Crystal & Space group & System & Functional & Theoretical band gap [eV] & measured \\
\hline
Cs3AsSe4 & Pnma & - & HSE06 hybrid DFT & 2.46 & - \\
RuIrNiAl3 & P4mm & - & HSE03 & 0.00 & - \\
Ga1 In1 N4 Sc2 & Amm2 & - & HSE06 hybrid DFT & 2.60 & - \\
Sc3In2N5 & Immm & +3% biaxial strain in the (100) plane & HSEsol & 1.79 & - \\
K2Te & Fm-3m & - & vdW-DF3-opt2 & 2.04 & - \\
Ge3 Ni1 Pd3 Ti2 & Amm2 & (001)-plane biaxial strain: -2.25% & optB88-vdW & 0.00 & - \\
Au1 Sr4 Zn3 & Pmm2 & (001)-plane biaxial strain: -3% & HISS+SOC & 0.00 & - \\
ZnHfN2 & P3m1 & - & G0W0 with spin-orbit coupling & 3.32 & - \\
hauerite (manganese disulfide) & - & - & HSE06 hybrid DFT & 2.21 & band gap 2.0 eV (approximate value quoted from Zhou et al.) \\
Al4 N2 P1 Sb1 & Amm2 & - & TM & 0.00 & - \\
Ge1 W7 & Pm$\bar{3}$ & at the lattice parameters of V$_{7}$Ge & r2SCAN meta-GGA & 0.00 & - \\
Bi1 Cu1 Yb1 & P6$_{3}$mc & - & HSE06 hybrid DFT & 0.00 & - \\
C1 K1 N1 O1 & R3m & - & r2SCAN meta-GGA & 4.87 & - \\
Pd3 Sc2 Si4 Zn1 & P$\bar{4}$m2 & - & HISS & 0.00 & - \\
Hg1 Mg1 Se3 Zn1 & Imm2 & - & GLLB-SC & 1.55 & - \\
Cd1 Mg3 S4 & P$\bar{4}$m2 & - & HSE06 hybrid DFT & 3.65 & - \\
C$_{10}$H$_{9}$ClN$_{4}$S & P$\bar{1}$ & - & r²SCAN+rVV10 & 2.25 & - \\
Am1 Cs2 O12 Te3 & R$\bar{3}$m & - & HSE06 hybrid DFT & 3.22 & - \\
Th2Pt2Sn & P4/mbm & - & r2SCAN meta-GGA & 0.00 & - \\
K2FCl & R-3m & - & HSE06 hybrid DFT & 6.34 & - \\
PbCr3(BO3)4 & R32 & - & r²SCAN+U & 0.00 & - \\
Ba4 S7 Se1 Sn2 & P1 & - & r²SCAN+D3(BJ)-ATM & 2.56 & - \\
TlGeBrF2 & P21/m & - & HSE06 hybrid DFT & 3.83 & - \\
Be3Al2Si6O18 & P6/mcc & - & optB86b-vdW & 5.19 & band gap 8.9 eV (single crystal, 300 K, estimate from VUV reflection and luminescence excitation spectra) \\
Ba1 S4 Si1 Sr1 & P2$_{1}$/m & - & HSE06 hybrid DFT & 3.96 & - \\
Cr3SBr7 & P3m1 & - & HSE06 hybrid DFT & 2.54 & - \\
Br1 H1 I1 Y1 & P6$_{3}$mc & under 1 GPa & DFT-LDA & 2.91 & - \\
Cu1 Fe8 Nb3 & R3m & - & HSE06 hybrid DFT & 0.00 & - \\
Cu2 Pd1 & C2/m & uniaxial [100] strain of +1.2% & HSE06 hybrid DFT & 0.00 & - \\
CsAgS & P63/mmc & on the lattice of RbAgS & r2SCAN meta-GGA & 1.21 & - \\
Al1 As1 In3 Sb3 & Cm & -1.5% strain along [100], no Poisson relaxation & HSE06 hybrid DFT & 0.54 & - \\
magnesium titanate & C2/m & - & GGA-PBEsol & 3.61 & MgTiO3 (geikielite, R-3): band gap 3.7 eV \\